Simulation summary

r2SCAN0 gives Al16Hf7SiO40 in Pmm2 a volume of 10.8 Å³ per atom. DFT-r2SCAN predicts that Pd5Zn2 in C2/c has a volume of 14.5 Å³ per atom. DFT-r2SCAN gives BiPt3O8 in P6_3mc a volume of 13.5 Å³ per atom. r2SCAN+U gives CdMnTeO6 in P-31c a volume of 11.9 Å³ per atom. DFT-r2SCAN gives MnSc2N2 in I4/mmm a volume of 12.3 Å³ per atom. DFT-r2SCAN gives CeMgPd5P2 in P4/mmm a volume of 16.2 Å³ per atom. In experiments on BaAl2Te4 (P4/nbm), the volume is 34.77 Å³/atom (diffraction). r2SCAN+rVV10 predicts that BaAl2Te4 in Cccm has a volume of 35.2 Å³ per atom. HSEsol predicts that Pd3Cu5 in Cmmm (uniaxially strained by +2.4% along [001]) (remark: doubtful: it relaxed to a cell whose proportions differ from the given one's by over 8%) has a volume of 12.6 Å³ per atom.